Computed values

When trigonal LiTl2CrF6 (space group P-3m1) is calculated with harmonic phonons (r²SCAN, with PBEsol+U's Born charges), the vibrational entropy S_vib at 298 K (r2SCAN) is 315 J/(mol K), the Cv (r2SCAN, harmonic, T = 298 K) is 219 J/(mol K), the r2SCAN frequency of the highest-lying Γ phonon before the LO-TO correction is 559 cm^-1, the frequency of the leading phonon instability in r²SCAN (negative, 0 if no mode is unstable) is 0 cm^-1, the lowest zone-centre optical mode frequency calculated with r2SCAN (negative if imaginary) is 31 cm^-1 and the average phonon frequency ⟨ω⟩ calculated with r2SCAN is 227 cm^-1. We ran r²SCAN, harmonic on BaCu4O4 (space group P4/nbm) and found that its vibrational entropy S_vib at 298 K (r2SCAN) is 277.2 J/(mol K), its r2SCAN frequency of the highest-lying Γ phonon before the LO-TO correction is 646 cm^-1, its frequency of the leading phonon instability in r²SCAN (negative, 0 if no mode is unstable) is 0 cm^-1, its lowest zone-centre optical mode frequency calculated with r2SCAN (negative if imaginary) is 55 cm^-1, its average phonon frequency ⟨ω⟩ calculated with r2SCAN is 260 cm^-1 and its phonon zero-point energy computed with the r2SCAN functional is 48.4 meV per atom. We ran r²SCAN, harmonic on Ti4Cu2O (space group Fd-3m) and found that its vibrational entropy S_vib at 298 K (r2SCAN) is 171.5 J/(mol K), its r2SCAN frequency of the highest-lying Γ phonon before the LO-TO correction is 460 cm^-1, its frequency of the leading phonon instability in r²SCAN (negative, 0 if no mode is unstable) is 0 cm^-1, its lowest zone-centre optical mode frequency calculated with r2SCAN (negative if imaginary) is 123 cm^-1, its average phonon frequency ⟨ω⟩ calculated with r2SCAN is 245 cm^-1 and its phonon zero-point energy computed with the r2SCAN functional is 45.6 meV per atom. When tetragonal NaPt4Ge2 (space group P42/mnm) is calculated with r²SCAN, harmonic, the vibrational entropy S_vib at 298 K (r2SCAN) is 273.7 J/(mol K), the r2SCAN frequency of the highest-lying Γ phonon before the LO-TO correction is 238 cm^-1, the frequency of the leading phonon instability in r²SCAN (negative, 0 if no mode is unstable) is 0 cm^-1, the lowest zone-centre optical mode frequency calculated with r2SCAN (negative if imaginary) is 61 cm^-1, the average phonon frequency ⟨ω⟩ calculated with r2SCAN is 134 cm^-1 and the phonon zero-point energy computed with the r2SCAN functional is 25.0 meV per atom. When tetragonal SrMg4Ge2 (space group P42/mnm) is calculated with r²SCAN, harmonic, the vibrational entropy S_vib at 298 K (r2SCAN) is 233.1 J/(mol K), the r2SCAN frequency of the highest-lying Γ phonon before the LO-TO correction is 294 cm^-1, the frequency of the leading phonon instability in r²SCAN (negative, 0 if no mode is unstable) is 0 cm^-1, the lowest zone-centre optical mode frequency calculated with r2SCAN (negative if imaginary) is 83 cm^-1, the average phonon frequency ⟨ω⟩ calculated with r2SCAN is 167 cm^-1 and the phonon zero-point energy computed with the r2SCAN functional is 31.0 meV per atom. When Ruddlesden-Popper strontium orthotitanate (Sr2TiO4) (space group I4/mmm) is calculated with r²SCAN, harmonic, the vibrational entropy S_vib at 298 K (r2SCAN) is 159.6 J/(mol K), the r2SCAN frequency of the highest-lying Γ phonon before the LO-TO correction is 565 cm^-1, the frequency of the leading phonon instability in r²SCAN (negative, 0 if no mode is unstable) is 0 cm^-1, the lowest zone-centre optical mode frequency calculated with r2SCAN (negative if imaginary) is 117 cm^-1, the average phonon frequency ⟨ω⟩ calculated with r2SCAN is 300 cm^-1 and the phonon zero-point energy computed with the r2SCAN functional is 55.7 meV per atom. Experimentally, it has a standard entropy of 159.1 J/(mol K) (298 K) and a highest zone-centre phonon of 578 cm⁻¹ (powder, Raman). We ran r²SCAN, harmonic on MnB4 (space group Pnnm) and found that its vibrational entropy S_vib at 298 K (r2SCAN) is 41.5 J/(mol K), its r2SCAN frequency of the highest-lying Γ phonon before the LO-TO correction is 971 cm^-1, its frequency of the leading phonon instability in r²SCAN (negative, 0 if no mode is unstable) is 0 cm^-1, its lowest zone-centre optical mode frequency calculated with r2SCAN (negative if imaginary) is 278 cm^-1, its average phonon frequency ⟨ω⟩ calculated with r2SCAN is 579 cm^-1 and its phonon zero-point energy computed with the r2SCAN functional is 107.7 meV per atom. When orthorhombic MnFeNi2B4 (space group Imm2) is calculated with r²SCAN, harmonic, the vibrational entropy S_vib at 298 K (r2SCAN) is 124.8 J/(mol K), the r2SCAN frequency of the highest-lying Γ phonon before the LO-TO correction is 804 cm^-1, the frequency of the leading phonon instability in r²SCAN (negative, 0 if no mode is unstable) is 0 cm^-1, the lowest zone-centre optical mode frequency calculated with r2SCAN (negative if imaginary) is 174 cm^-1, the average phonon frequency ⟨ω⟩ calculated with r2SCAN is 405 cm^-1 and the phonon zero-point energy computed with the r2SCAN functional is 75.3 meV per atom. We ran r²SCAN, harmonic on orthorhombic Y2Pt8B (space group Amm2) and found that its vibrational entropy S_vib at 298 K (r2SCAN) is 439 J/(mol K), its r2SCAN frequency of the highest-lying Γ phonon before the LO-TO correction is 647 cm^-1, its frequency of the leading phonon instability in r²SCAN (negative, 0 if no mode is unstable) is 0 cm^-1, its lowest zone-centre optical mode frequency calculated with r2SCAN (negative if imaginary) is 36 cm^-1, its average phonon frequency ⟨ω⟩ calculated with r2SCAN is 147 cm^-1 and its phonon zero-point energy computed with the r2SCAN functional is 27.3 meV per atom. When alpha-BaCu2S2 is calculated with r²SCAN, harmonic, the vibrational entropy S_vib at 298 K (r2SCAN) is 184.5 J/(mol K), the r2SCAN frequency of the highest-lying Γ phonon before the LO-TO correction is 295 cm^-1, the frequency of the leading phonon instability in r²SCAN (negative, 0 if no mode is unstable) is 0 cm^-1, the lowest zone-centre optical mode frequency calculated with r2SCAN (negative if imaginary) is 47 cm^-1, the average phonon frequency ⟨ω⟩ calculated with r2SCAN is 152 cm^-1 and the phonon zero-point energy computed with the r2SCAN functional is 28.2 meV per atom. We ran r²SCAN, harmonic on stannite Cu2CdSnSe4 (space group I-42m) and found that its vibrational entropy S_vib at 298 K (r2SCAN) is 322.4 J/(mol K), its r2SCAN frequency of the highest-lying Γ phonon before the LO-TO correction is 228 cm^-1, its frequency of the leading phonon instability in r²SCAN (negative, 0 if no mode is unstable) is 0 cm^-1, its lowest zone-centre optical mode frequency calculated with r2SCAN (negative if imaginary) is 48 cm^-1, its average phonon frequency ⟨ω⟩ calculated with r2SCAN is 133 cm^-1 and its phonon zero-point energy computed with the r2SCAN functional is 24.7 meV per atom. We ran r²SCAN, harmonic on Hf2N (space group P42/mnm) and found that its vibrational entropy S_vib at 298 K (r2SCAN) is 82.5 J/(mol K), its r2SCAN frequency of the highest-lying Γ phonon before the LO-TO correction is 562 cm^-1, its frequency of the leading phonon instability in r²SCAN (negative, 0 if no mode is unstable) is 0 cm^-1, its lowest zone-centre optical mode frequency calculated with r2SCAN (negative if imaginary) is 8 cm^-1, its average phonon frequency ⟨ω⟩ calculated with r2SCAN is 259 cm^-1 and its phonon zero-point energy computed with the r2SCAN functional is 48.2 meV per atom. When DyPt8P2 (space group C2/m) is calculated with r²SCAN, harmonic, the vibrational entropy S_vib at 298 K (r2SCAN) is 434 J/(mol K), the r2SCAN frequency of the highest-lying Γ phonon before the LO-TO correction is 469 cm^-1, the frequency of the leading phonon instability in r²SCAN (negative, 0 if no mode is unstable) is 0 cm^-1, the lowest zone-centre optical mode frequency calculated with r2SCAN (negative if imaginary) is 55 cm^-1, the average phonon frequency ⟨ω⟩ calculated with r2SCAN is 151 cm^-1 and the phonon zero-point energy computed with the r2SCAN functional is 28.1 meV per atom. We ran r²SCAN, harmonic on cubic Ca6TiO8 (space group Fm-3m) and found that its vibrational entropy S_vib at 298 K (r2SCAN) is 280 J/(mol K), its r2SCAN frequency of the highest-lying Γ phonon before the LO-TO correction is 587 cm^-1, its frequency of the leading phonon instability in r²SCAN (negative, 0 if no mode is unstable) is 0 cm^-1, its lowest zone-centre optical mode frequency calculated with r2SCAN (negative if imaginary) is 131 cm^-1, its average phonon frequency ⟨ω⟩ calculated with r2SCAN is 321 cm^-1 and its phonon zero-point energy computed with the r2SCAN functional is 59.7 meV per atom. We ran r²SCAN, harmonic on ScTaGe (space group P4/nmm) and found that its vibrational entropy S_vib at 298 K (r2SCAN) is 95.4 J/(mol K), its r2SCAN frequency of the highest-lying Γ phonon before the LO-TO correction is 238 cm^-1, its frequency of the leading phonon instability in r²SCAN (negative, 0 if no mode is unstable) is 0 cm^-1, its lowest zone-centre optical mode frequency calculated with r2SCAN (negative if imaginary) is 127 cm^-1, its average phonon frequency ⟨ω⟩ calculated with r2SCAN is 173 cm^-1 and its phonon zero-point energy computed with the r2SCAN functional is 32.2 meV per atom. We ran r²SCAN, harmonic on tetragonal Tc3Co4Si (space group I4/mmm) and found that its vibrational entropy S_vib at 298 K (r2SCAN) is 220.0 J/(mol K), its r2SCAN frequency of the highest-lying Γ phonon before the LO-TO correction is 330 cm^-1, its frequency of the leading phonon instability in r²SCAN (negative, 0 if no mode is unstable) is 0 cm^-1, its lowest zone-centre optical mode frequency calculated with r2SCAN (negative if imaginary) is 128 cm^-1, its average phonon frequency ⟨ω⟩ calculated with r2SCAN is 210 cm^-1 and its phonon zero-point energy computed with the r2SCAN functional is 39.0 meV per atom.